r2SCAN run on LaScZn₂ in P4/mmm, no. 123 finished: atomic volume = 22.1 A^3/atom
r2SCAN+U run on MgV₂(AsO₄)₂F₂ in P1, no. 1 finished: atomic volume = 12.3 A^3/atom
rVV10 run on Pb₄AtI₇ in Cm, no. 8 finished: atomic volume = 43.1 A^3/atom
r2SCAN run on KAlO2 in Pna21 finished: atomic volume = 14.5 A^3/atom; vs lab value: KAlO2 (Pbca): volume = 14.35 Å³/atom (diffraction)
r2SCAN run on CaV2O6 in C2/m finished: atomic volume = 14.2 A^3/atom
PET-OMat-S+D3(BJ) (machine-learned potential) run on CaCd₂ZnTe₄ in R3m, no. 160 finished: atomic volume = 34.8 A^3/atom
r2SCAN run on Zr₃CBi in Cmcm, no. 63 finished: atomic volume = 19.5 A^3/atom
r2SCAN run on ErZrSbO₅ in P2/c, no. 13 finished: atomic volume = 14.1 A^3/atom
rVV10 run on C6H4BrNO in P21 finished: atomic volume = 11.7 A^3/atom; vs lab value: volume = 11.84 Å³/atom (100 K, diffraction)
r2SCAN run on Ag₂MgGeS₂Se₂ in Fmm2, no. 42 finished: atomic volume = 24.1 A^3/atom
r2SCAN run on Sc₂S₃ in Immm, no. 71 finished: atomic volume = 21.6 A^3/atom
r2SCAN run on LaPdIn in P6̄m2, no. 187 finished: atomic volume = 25.4 A^3/atom